Calculated properties

compound; space group; case; functional; remark; result; measured
FeIr₂Rh; I4̄m2, tetragonal; external pressure of 4 GPa; hybrid DFT (HSE06); -; average volume per atom 13.5 Å3/atom; -
W₂O₂Te₃Se₄Cl₈; Cc, monoclinic; -; r²SCAN+U+rVV10; -; "Pugh's ratio B/G 1.77; longitudinal sound velocity 2.82 km/s; speed of sound (transverse waves) 1.60 km/s; Debye sound velocity v_D 1.78 km/s; Debye temperature 179 K; theoretical minimum κ_L 0.38 W/mK"; -
HgWI₆; P4₂/mcm, tetragonal; -; r²SCAN+rVV10; -; "largest atom-resolved magnetic moment 1.41 μ_B; saturation magnetization 0.00 T; FM stabilisation energy against the most favourable competing order -43 meV per magnetic atom"; -
MoIr(110) surface; P4/mmm, tetragonal; 9.7 Å thin film; DFT (r2SCAN); -; electronic density of states near the Fermi level (within about 0.2 eV) 0.884 states/eV per atom; -
AgHgVO₄; C2/c, monoclinic; elements: metals; DFT (r2SCAN); -; lowest formation energy of an A_B + B_A antisite defect pair 0.32 eV; -
RbNa₂AsS₄; I4̄2m, tetragonal; -; r²SCAN+rVV10; -; mean energy of the filled sulfur 3p states measured from the valence band edge -1.42 eV; -
Tb₂CuGe₄O₁₂; P1̄, triclinic; for T = 600 K; DFT (r2SCAN); -; "frequency below which phonons contribute 50% of κ_L in 100 nm grains 57 cm^-1; frequency below which phonons contribute 90% of κ_L in 100 nm grains 256 cm^-1"; -
Cu2AgP6; P21/c; -; DFT (r2SCAN); -; magnetization M 0.00 μ_B/atom; -
Rb₂IrCl₆; Fm3̄m, cubic; -; r²SCAN+rVV10; -; "saturation magnetization 0.050 T; degree of spin polarisation at the Fermi energy -100 %"; -
cubic Tm₂O₃(111) surface; -; outermost layer 3 O, subsurface 3 O and 3 O; DFT (r2SCAN); -; surface energy per unit area 1.19 J/m2; -
YScS3; Pnma; at 600 K; DFT (r2SCAN); -; "κ_L along a in a single 100 nm grain 1.2 W/mK; lattice thermal conductivity κ_L of an individual 100 nm crystallite along the b axis 1.2 W/mK; intragrain lattice thermal conductivity along c for a grain size of 100 nm 1.1 W/mK"; -
C₂₀H₁₈N₄NiO₆; P1̄, triclinic; -; r²SCAN+rVV10; -; "principal component of the electric field gradient at the nickel site -6.49 ×10²¹ V/m²; EFG asymmetry parameter η at the Ni site 0.21; absolute value of the nuclear quadrupole coupling constant of nickel 25.4 MHz; frequency of the uppermost Ni NQR line 12.8 MHz"; -
Ag₂PbGeS₄; Ama2, orthorhombic; -; r²SCAN+SOC; The undoped crystal's own electrons and holes change the coefficient by 10 μV/K or more up to 10¹⁸ per cm³ at 900 K, and the second set's often at heavier doping and lower temperature too. Those values hang on the gap, and on giving electrons and holes the same relaxation time. r2SCAN usually makes a gap too narrow; "σ/τ at zero doping and T = 600 K 2.5e-05 ×10¹⁸ per Ω m s; σ/τ at zero doping and T = 900 K 0.0030 ×10¹⁸ per Ω m s"; -
C₃H₆N₈O₃; P2₁/c, monoclinic; -; r²SCAN+rVV10; -; average volume per atom 8.8 Å3/atom; volume 9.21 Å³/atom (150 K, diffraction)
MgPb₄S₅; R3m, rhombohedral; -; rev-vdW-DF2; doubtful: it includes the strain energy of another functional's geometry; ΔH_f -0.63 eV per atom; -
CdInGaSe₂Te₂; C2, monoclinic; external pressure of 3 GPa; DFT (PBEsol); doubtful; "mean electronic dielectric constant ε_∞ 9.777; n_avg (long-wavelength limit, mean over directions) 3.127"; -
Pt(111) (Fm3̄m)/Ni₃B(010) (Pnma) interface; -; -; r²SCAN+rVV10; -; "ideal work of separation (W_sep) 4.50 J/m2; minimum atom–atom distance between film and substrate 2.35 Å; work function of the film minus that of the substrate 0.896 eV"; -
RbBrF₂; P6₃/mmc, hexagonal; point defect Se_Br, 1 of 8 replaced; DFT (r2SCAN); -; "net magnetic moment of the simulation cell (spin only) 1.002 μ_B; max. atomic spin moment m_s 0.504 μ_B"; -
Ru₃CoAgAl₄; Fmm2, orthorhombic; +3.6% (001) biaxial strain, out-of-plane dimension fixed; DFT (r2SCAN); -; "average nearest-neighbor distance ⟨d_NN⟩ 2.595 Å; shortest Co–neighbor distance in the first coordination shell 2.623 Å; largest Co–ligand distance in the first coordination shell 3.209 Å"; -
Tl₃PrDy₂Te₆; C2/m, monoclinic; -; r²SCAN+rVV10; -; "conduction-band density-of-states effective mass 2.4 mₑ; effective density of states in the conduction band at room temperature 9.5e+19 cm⁻³; E_CB2 − E_CB1 0.07 eV; hole eff. mass 0.22 mₑ; density-of-states mass m_d* for holes 0.22 mₑ; N_V (300 K) 2.5e+18 cm⁻³"; -
Ag₃Cr(PO₄)₂; C2/m, monoclinic; -; r²SCAN+U shifted to the HSE06 gap; -; "direct optical absorption onset E_onset at 1 μm⁻¹ 4.00 eV; calculated offset of the absorption onset above the band gap 0.66 eV; direct optical absorption onset E_onset at 10 μm⁻¹ 4.65 eV; coefficient of direct absorption for 589 nm light 0.00 per μm; ideal solar cell efficiency for a 0.5 μm thick absorber with direct absorption only 0.1 %"; -
hexagonal Y₂O₂S; -; point defect v_O; DD-RSH-CAM; -; "(2+/+) CTL above the VBM 2.51 eV; (2+/+) CTL below the CBM 2.37 eV; (+/0) CTL above the VBM 3.33 eV; (+/0) CTL below the CBM 1.56 eV; (0/−) CTL above the VBM 4.44 eV; (0/−) CTL below the CBM 0.44 eV"; -
Ba2Sc2O5; C2/c; (110) surface, ending in half a plane of O over O and Ba, from the bulk band edges; DFT (r2SCAN); -; surface electron affinity 1.15 eV; -
Co₄PdPt₄; I4/mmm, tetragonal; -; DFT (r2SCAN); -; "CIE 1976 lightness 88; redness (a*) -1; b* (CIELAB color) 3; colour coordinate C* (CIELAB) 3"; -